Sc3O4Br (space group P4/mmm) by MACE-MPA-0 (machine-learned potential) (remark: doubtful: the cell is unstable against strain in DFT) → c11 217.0 GPa, c12 78.59 GPa, c13 -0.85 GPa, c33 86.34 GPa, c44 -18.77 GPa
VSi2C3 (space group Cmc21), Cmc21 order with 56% unlike pairs by SevenNet-l3i5 (machine-learned potential) → enthalpy of formation -0.03 eV per atom
germanium(IV) nitride (Ge3N4) (space group I-43d), (100)-oriented surface, top layer a half layer of N, then Ge, from the bulk band edges by HSE06 → surface EA 3.32 eV
La2CaTe4 (space group I-42d), negative charge carriers (e⁻) by HSE06 + spin-orbit coupling → Seebeck coefficient at 300 K and a carrier concentration of 1e+18 cm⁻³ -388 μV K⁻¹, Seebeck coefficient at 300 K and a carrier concentration of 1e+19 cm⁻³ -204 μV K⁻¹, Seebeck coefficient at 300 K and a carrier concentration of 1e+20 cm⁻³ -111 μV K⁻¹, Seebeck coefficient at 300 K and a carrier concentration of 1e+21 cm⁻³ -61 μV K⁻¹
MoTl2Br4Cl2 (space group C2/m) by r2SCAN+U+rVV10 shifted to the HSE06 gap → nb(589 nm) 2.28, index of refraction at 589 nm for light polarized 9° from the c-axis 2.61, refractive index at 589 nm for light polarized almost perpendicular to the bc plane 2.51
Sc5MgNi4 (space group P4/mmm) by r²SCAN → mean Bader effective charge QB of Sc 1.40 e, mean Bader effective charge QB of Mg -0.20 e, mean Bader effective charge QB of Ni -1.70 e
cubic Laves phase Co2Ta by PET-OMATPES (a learned potential that was trained on r2SCAN), at its own relaxed structure and not DFT's → mean atomic volume 12.4 Å^3/atom [measured: volume = 12.59 Å³/atom (diffraction)]
Fe3RbO5 (space group Fm-3) by r2SCAN+U → modulus of rigidity 30 GPa, elastic modulus (E) 76 GPa
Zn3AuPtNiZr3 (space group P-6) by r²SCAN → unsigned quadrupole coupling constant (QCC) of Ni 23.6 MHz, highest zero-field quadrupole resonance frequency of the Ni nuclei 11.8 MHz, EFG tensor eigenvalue Vzz for Zn -2.57 ×10²¹ V/m², electric field gradient asymmetry η at the zinc nucleus 0.96, unsigned quadrupole coupling constant (QCC) of Zn 7.58 MHz, highest zero-field quadrupole resonance frequency of the Zn nuclei 2.02 MHz
Ca(SCN)2 (space group C2/c) by r²SCAN → EFG tensor eigenvalue Vzz for N -3.52 ×10²¹ V/m², electric field gradient asymmetry η at the nitrogen nucleus 0.50, unsigned quadrupole coupling constant (QCC) of N 1.74 MHz, highest zero-field quadrupole resonance frequency of the N nuclei 1.52 MHz, EFG tensor eigenvalue Vzz for S 20.9 ×10²¹ V/m², electric field gradient asymmetry η at the sulfur nucleus 0.10
ordered Ba1.5Sr0.5Ge (space group Ibam) by HSE06 + spin-orbit coupling → ratio of c-axis electrical conductivity to relaxation time at 300 K without doping 0.013 ×10¹⁸ per Ω m s, ratio of c-axis electrical conductivity to relaxation time at 600 K without doping 0.36 ×10¹⁸ per Ω m s, ratio of c-axis electrical conductivity to relaxation time at 900 K without doping 1.4 ×10¹⁸ per Ω m s
Ba6As2I3Cl (space group C2/m) by r2SCAN+rVV10 → mean atomic volume 39.1 Å^3/atom
C7H7ClO4 (space group P-1), at 2 GPa by rVV10 → mean atomic volume 9.1 Å^3/atom [measured: C7H7ClO4 (P-1) at ambient pressure: volume = 10.36 Å³/atom (120 K, diffraction)]
Ga4MnMgSe8 (space group C2) by r2SCAN+rVV10 → magnetic moment per atom 0.00 Bohr magnetons per atom
Al2BAs3 (space group I-4m2), at a pressure of 4 GPa by PBEsol → calculated band-gap energy 0.60 eV
Zn4TeSe2S (space group I-42m), hole carriers by HSE06 + spin-orbit coupling → Seebeck coefficient at 300 K and a carrier concentration of 1e+18 cm⁻³ 453 μV K⁻¹, Seebeck coefficient at 300 K and a carrier concentration of 1e+19 cm⁻³ 269 μV K⁻¹, Seebeck coefficient at 300 K and a carrier concentration of 1e+20 cm⁻³ 133 μV K⁻¹, Seebeck coefficient at 300 K and a carrier concentration of 1e+21 cm⁻³ 45 μV K⁻¹